Calculated properties

r²SCAN gives a substitutionally disordered alloy of Zr2.25Rh0.75N4 [No. 62] a volume of 11.9 Å³ per atom.
HSE06 gives Ag8ScZr [No. 83] a volume of 18.1 Å³ per atom.
HSEsol gives WMoN [Imma] a volume of 11.7 Å³ per atom.
PBEsol predicts that ordered Cd0.5Hg0.5Te [No. 129] (4 + 4 superlattice) has a volume of 27.2 Å³ per atom.
r²SCAN+rVV10 predicts that Cs3CaIn3I8 [R-3m] has a volume of 50.1 Å³ per atom.
r²SCAN predicts that Ca3Ru [No. 12] has a volume of 34.4 Å³ per atom.
r²SCAN gives Ag3LiS4Ti [No. 215] a volume of 23.2 Å³ per atom.
r²SCAN predicts that TiV3Rh12 [Im-3m] has a volume of 13.6 Å³ per atom.
r²SCAN gives ErLi3Se6Y2 [No. 12] a volume of 23.0 Å³ per atom.
r²SCAN predicts that BaLa2O8Si2 [No. 148] has a volume of 13.5 Å³ per atom.
r²SCAN+rVV10 gives AuCl5Tl [No. 2] a volume of 28.3 Å³ per atom.
When CrB2 (P6/mmm) is measured, the volume is 7.82 Å³/atom (diffraction). r²SCAN predicts that CrB2 [R-3m] has a volume of 8.4 Å³ per atom.
PET-OMat-S (machine-learned potential) predicts that ordered InP0.5As0.25Sb0.25 [No. 156] has a volume of 29.7 Å³ per atom.
r²SCAN+rVV10 gives PdSnY [No. 62] a volume of 21.8 Å³ per atom.
Experimentally, AgTaO3 (R3c) has a volume of 12.10 Å³/atom (diffraction). r²SCAN+U predicts that AgTaO3 [R-3c] has a volume of 12.1 Å³ per atom.
r²SCAN predicts that Ag2Ca6Hg [No. 71] has a volume of 31.2 Å³ per atom.
When unstrained TiPt3 (Pm-3m) is measured, the volume is 14.80 Å³/atom (diffraction). HSE06 gives L12 TiPt3 [Pm-3m] (-2% uniaxial strain along [111]) a volume of 14.8 Å³ per atom.
In experiments on La3Te4 (I-43d), the volume is 31.79 Å³/atom (diffraction). PBEsol predicts that La3Te4 [No. 220] has a volume of 30.9 Å³ per atom.
r²SCAN+rVV10 gives Na3CeSb2Te6 [C2/m] a volume of 32.0 Å³ per atom.
PBEsol gives Fe13Ni [Amm2] (-0.75% biaxial strain in the (100) plane) (remark: doubtful) a volume of 9.9 Å³ per atom.
HISS gives P12Zr [No. 225] a volume of 18.7 Å³ per atom.
r²SCAN predicts that ordered Sr0.5Ca0.5RhO [No. 47] (2 + 2 superlattice) has a volume of 16.7 Å³ per atom.
HSE06 gives Li3Ga [Fm-3m] (at 3 GPa) a volume of 14.6 Å³ per atom.
PBEsol gives Al2In2PAsSb2 [Fmm2] a volume of 27.7 Å³ per atom.